First-principles data

DFT-r2SCAN gives TaNb2Sn in P4/mmm, no. 123 a modulus of the niobium nuclear quadrupole coupling e²Qq/h of 49.1 MHz, a highest nuclear quadrupole resonance frequency of niobium of 8.18 MHz, a main component V_zz of the EFG tensor at Sn of -2.80 ×10²¹ V/m² and a (V_xx − V_yy)/V_zz at the Sn site of 0.00.
DFT-HSE06 predicts that the H–Y complex (H_i–Y_La) in A-type lanthana has a complex binding energy (Y_La[0] + H_i[1+] ⇌ (Y_La-H_i)[1+], > 0 is attractive) of 0.25 eV and a complex binding energy (Y_La[0] + H_i[1-] ⇌ (Y_La-H_i)[1-], > 0 is attractive) of 0.10 eV.
r2SCAN+rVV10 gives the (001) surface of calcium ferrite-type CaAl2O4 in Pnma a γ_surf of 1.9 J m-2.
DFT-r2SCAN gives Eu2H3Br in P-3m1 a saturation magnetisation μ_0M_s of 1.61 T.
mTASK gives B2 cesium auride (at the r2SCAN geometry) a computed E_g of 3.1 eV. In the lab, it shows an optical gap of 2.6 eV (optical absorption).
DFT-PBEsol gives Zn substituting for Mg (next to 2 Au, 8 Mg and 2 Pd) in Mg8PdAu2 in Immm (1 in 32) a substitution energy of 0.1 eV.
r2SCAN and PBEsol+U predicts that AgCrHfSe4 in Imma, no. 74 has a wavenumber of the most intense infrared band of 117 cm^-1, an integrated IR intensity (strongest peak) of 511 km/mol, a total infrared intensity of 1847 km/mol and an ω_LO,max of 265 cm^-1.
DFT-r2SCAN gives K2Na3P3O10 in C2/c an rms displacement u_rms of P along [100] at T = 298 K of 0.094 Å, a root-mean-square displacement of phosphorus atoms along b at 298 K of 0.090 Å, a u_rms,∥c(P, 298 K) of 0.094 Å, an rms displacement u_rms of O along [100] at T = 298 K of 0.122 Å, a root-mean-square displacement of oxygen atoms along b at 298 K of 0.113 Å and a u_rms,∥c(O, 298 K) of 0.124 Å.